Simulation summary

| Crystal | Symmetry | Case | measured | Functional | Remark | Result |
|---|---|---|---|---|---|---|
| ZrPN3 | C2/c | - | - | DFT-r2SCAN | - | average volume per atom 11.0 A^3/atom |
| orthorhombic ordered TiGe0.5Si1.5 | Pmmn, orthorhombic | - | - | DFT-r2SCAN | - | Si 3p electron count per atom (filled states) 2.8; occupied Si 3p band centre relative to E_F -4.50 eV |
| trigonal PbCd2Cl6 | P-31m, trigonal | - | - | r2SCAN+rVV10 | - | V_zz(Pb) 0.40 ×10²¹ V/m²; (V_xx − V_yy)/V_zz at the Pb site 0.00; V_zz(Cd) 0.54 ×10²¹ V/m²; (V_xx − V_yy)/V_zz at the Cd site 0.00; V_zz(Cl) -9.38 ×10²¹ V/m²; (V_xx − V_yy)/V_zz at the Cl site 0.36 |
| NaAu2F7 | C2/c | - | - | r2SCAN shifted to the HSE06 gap | - | direct absorption onset at α = 1 μm⁻¹ 4.36 eV; computed absorption onset relative to the band gap 0.12 eV; direct absorption onset at α = 10 μm⁻¹ 4.85 eV; direct optical absorption coefficient α at λ = 589 nm 0.00 per μm; photovoltaic efficiency limit of a 0.5 μm film from direct optical transitions 0.0 % |
| C11H15N3O3 | P-1 | - | - | r2SCAN+rVV10 | - | average electron effective mass 3.40 m0 |
| cubic ZrZn4 | Fm-3m, cubic | - | - | DFT-r2SCAN | - | enthalpy of formation -0.28 eV per atom |
| xilingolite (Pb3Bi2S6) | - | (001)-oriented surface, terminated by S over Pb | - | r2SCAN+rVV10 | - | averaged surface energy E_surf 0.33 J m-2; mean tensile surface stress τ (in-plane average) -0.3 N/m |
| monoclinic CsSi(P2O7)F | P21, monoclinic | Cl replacing O, 2a position with (x, y, z) = (0.3, 0.39, 0.41) | - | r2SCAN with HSE06 band edges | further charges may be stable | ZPL energy for hole capture by the -1 charge state 3.71 eV; lattice reorganization energy λ (h⁺ capture, initial q = -1) 1.68 eV; mean phonon energy E_ph for capture of a hole by the -1 charge state 62 meV; classical barrier for nonradiative hole capture in charge state -1 0.61 eV; vertical emission energy for radiative hole capture by the -1 state 2.03 eV; emission FWHM at room temperature for hole capture in charge state -1 0.83 eV |
| orthorhombic Ga5As3Se3 | Pmm2, orthorhombic | - | - | r2SCAN+rVV10 | - | linear pressure coefficient of E_g 71.3 meV/GPa; computed V(dE_g/dV) -3.84 eV; computed direct-gap volume deformation potential a_V -3.85 eV; bulk modulus B 53.9 GPa |
| rock-salt ZrN(100) slab | Fm-3m, cubic | terminated by ZrN over ZrN | - | DFT-r2SCAN | - | directionally averaged tensile surface stress 3.8 N/m |
| Sb2Se3 | C2/m | - | Sb2Se3 (Pnma): pressure slope of the gap -140 meV/GPa, bulk modulus 32.7 GPa (powder, pressure-volume equation of state) | r2SCAN+rVV10 | - | linear pressure coefficient of E_g -82.6 meV/GPa; computed V(dE_g/dV) 2.16 eV; computed direct-gap volume deformation potential a_V 1.66 eV; bulk modulus B 26.1 GPa |
| trigonal SiBiP | P3m1, trigonal | - | - | DFT-HSE06 | - | computed band gap in the presence of spin-orbit coupling 0.00 eV |
| Cr(110) in contact with LaInO3(100) | - | - | - | r2SCAN+rVV10 | this method failed a lab check: a work of adhesion's change between two substrates | work of separation 2.89 J m-2; work of adhesion (capped at twice the metal surface energy) 2.89 J m-2; Young–Dupré contact angle 94 deg |
| chalcopyrite AgGaS2 | I-42d, tetragonal | ε_biax = -3% in the (001) plane | unstrained AgGaS2 (chalcopyrite, I-42d): band gap 2.76 eV | optB88-vdW | - | computed VBM–CBM gap 0.95 eV |
| orthorhombic W3ReSe8 | Imm2, orthorhombic | P replacing Se (site 4 of 4), 1 out of 16 | - | r2SCAN+rVV10 | - | ΔE_sub 0.00 eV |
| monoclinic KTlMnBr4 | P21/m, monoclinic | - | - | r2SCAN+U+rVV10 | - | enthalpy of formation -1.35 eV per atom |
| orthorhombic ordered Mg0.25Cd0.5Zn0.25Se | Amm2, orthorhombic | - | - | DFT-PBEsol | - | enthalpy of formation -0.74 eV per atom |
| K2Sn2Se3 | Pmmn | - | - | DFT-HSE06 | - | computed E_g (direct) 1.97 eV; computed band gap in the presence of spin-orbit coupling 1.80 eV |
| α-Al2O3 | - | C-C pair (C_Al–C_Al) | - | DFT-r2SCAN | C_Al–C_Al(-6) may not be converged | metastable (5-/6-) charge transition level above the VBM 5.52 eV |
| cubic MoZn7 | Fm-3m, cubic | valence-band holes | - | HSE06+SOC | - | (PF/τ)_max (300 K) 0.14 ×10¹⁰ W/(m K² s); (PF/τ)_max (600 K) 0.51 ×10¹⁰ W/(m K² s); (PF/τ)_max (900 K) 0.89 ×10¹⁰ W/(m K² s) |
| Ca5SeS4 | C2/m | holes | - | r2SCAN+SOC | - | Seebeck coefficient α for a doping density of 1e+18/cm³ at room temperature 477 μV K⁻¹; Seebeck coefficient α for a doping density of 1e+19/cm³ at room temperature 287 μV K⁻¹; Seebeck coefficient α for a doping density of 1e+20/cm³ at room temperature 134 μV K⁻¹; Seebeck coefficient α for a doping density of 1e+21/cm³ at room temperature 51 μV K⁻¹ |
| hexagonal Mn2Fe | P-62m, hexagonal | - | - | DFT-r2SCAN | - | optical dielectric constant (real part, 633 nm) -3.4; imaginary part of the dielectric constant at a wavelength of 633 nm 24 |
| Ba3Ir2O7 | I4/mmm | - | - | DFT-r2SCAN | - | Curie–Weiss θ 149 K |
| Cu2BiInSe4 | I-42m | neutral Cu-on-In antisite, 32-atom cell | - | DFT-PBEsol | - | computed maximum gap around the Fermi energy 0.578 eV; computed gap between the highest occupied and lowest unoccupied levels 0.000 eV |
| Cd2SiS4 | I-42m | (001) surface | - | r2SCAN+rVV10 | - | surface formation energy 0.60 J m-2 |
| C4H3N3 | Pc | - | - | r2SCAN+rVV10 | - | average electron effective mass 5.00 m0 |
| monoclinic RuSb2Te(100) slab | P21/c, monoclinic | - | - | DFT-r2SCAN | - | surface formation energy 0.84 J m-2 |
| monoclinic CuNiCoO4 | C2/m, monoclinic | - | - | r2SCAN+U | - | ρ × λ (worst axis) 62.7 ×10⁻¹⁶ Ω m²; transport spin polarisation 100 % |
| tetragonal MgLi2GeSe4 | I-42m, tetragonal | - | MgLi2GeSe4 (orthorhombic): density 3.686 g/cm³ (single crystal, 153 K, calculated from X-ray cell) | DFT-r2SCAN | - | density ρ 3.694 g/cm^3; mean NN distance 2.435 angstrom; lattice parameter along the a axis 5.726 angstrom; cell parameter along the c axis 11.70 angstrom; ⟨d_NN⟩ (Li site, 4-fold coordination) 2.516 angstrom |
| orthorhombic CrCo2B4 | Immm, orthorhombic | - | - | PET-OMat-S (machine-learned potential) | - | min. optical phonon freq. at Γ (imag. as negative) 181.1 1/cm |
| orthorhombic K2NaFeO3(101) slab | Cmme, orthorhombic | terminated by KFe over 2 O, from the bulk band edges | - | r2SCAN+U | - | valence band maximum below the vacuum level 3.58 eV |
| tetragonal LaOS | I4/mmm, tetragonal | - | - | DFT-r2SCAN | - | S 3p electron count per atom (filled states) 4.4; occupied S 3p band center relative to the valence band maximum -2.69 eV |